First-principles data

BiYO2Br2 (P4mm, #99); r2SCAN shifted to the HSE06 gap + SOC; static refractive index n(0) 2.28; optical dielectric constant 5.18; RI at 589 nm 2.38; optical birefringence (λ → ∞) 0.147; birefringence value (Δn) at λ = 589 nm 0.171; reciprocal dispersive power 16
Ga2BaSi2O8 (P21/c, #14); HSE06; theoretical bandgap 6.07 eV
α-AlCe3; r2SCAN+rVV10; ΔH_f -0.18 eV/atom; vs lab value: formation enthalpy -108 kJ/mol (powder, 300 K, direct isoperibol calorimetry)
Mn4MgS8 (F-43m, #216); r²SCAN; reflectivity (450 nm) 34 %; reflectivity (550 nm) 31 %; reflectivity (633 nm) 30 %; reflectivity (650 nm) 31 %
Sr4Se3S (R-3m), N on Se's site, site 6c at 0 0 0.25, in the growth that favours it most; r2SCAN+rVV10 with HSE06 band edges; formation energy in the +1 charge state with the Fermi level at the valence band maximum 1.16 eV; formation energy in the 0 charge state with the Fermi level at the valence band maximum 1.65 eV; formation energy in the -1 charge state with the Fermi level at the valence band maximum 3.05 eV
CuCsAs (C2/m, #12); r²SCAN (remark: doubtful: the k-mesh, or the interpolation on it, may be too coarse); mean nearest-neighbour (NN) spacing 2.726 Å; shortest Cu–X distance (X in the first shell) 2.317 Å; maximum distance from Cu to its first-shell neighbors 2.521 Å
Gd2C3N6 (R-3c, #167); r²SCAN; mean atomic volume 16.9 Å³/atom
Ca2Nb2O7 (C2/m), +2% biaxial strain in the (001) plane; MACE-MPA-0 (machine-learned potential); energy difference ΔE with respect to the unstrained lattice 3.659 meV atom⁻¹; average in-plane normal stress (+ tensile, − compressive) 1.708 GPa